According to vdW-DF2, C28H16N2 (C2/c) has an average volume per atom of 10 A^3/atom. In the lab, it shows a volume of 10.38 Å³/atom (190 K, diffraction). According to r²SCAN, Sc12Co5Te (Immm) has a ⟨q_Bader⟩(Sc) of 1.20 e, a ⟨q_Bader⟩(Co) of -2.53 e and a ⟨q_Bader⟩(Te) of -1.79 e. According to r²SCAN, V4Cr2Ga3C3 (C2/c) has a Bader volume averaged over V sites of 9.3 Å3, a Bader volume averaged over Cr sites of 9.9 Å3, a Bader volume averaged over Ga sites of 17.5 Å3 and a Bader volume averaged over C sites of 10.3 Å3. At the r²SCAN level, CrRu6Ir2 (C2/m) shows a Cr-site μ_spin magnitude (incl. SOC) of 2.45 μ_B.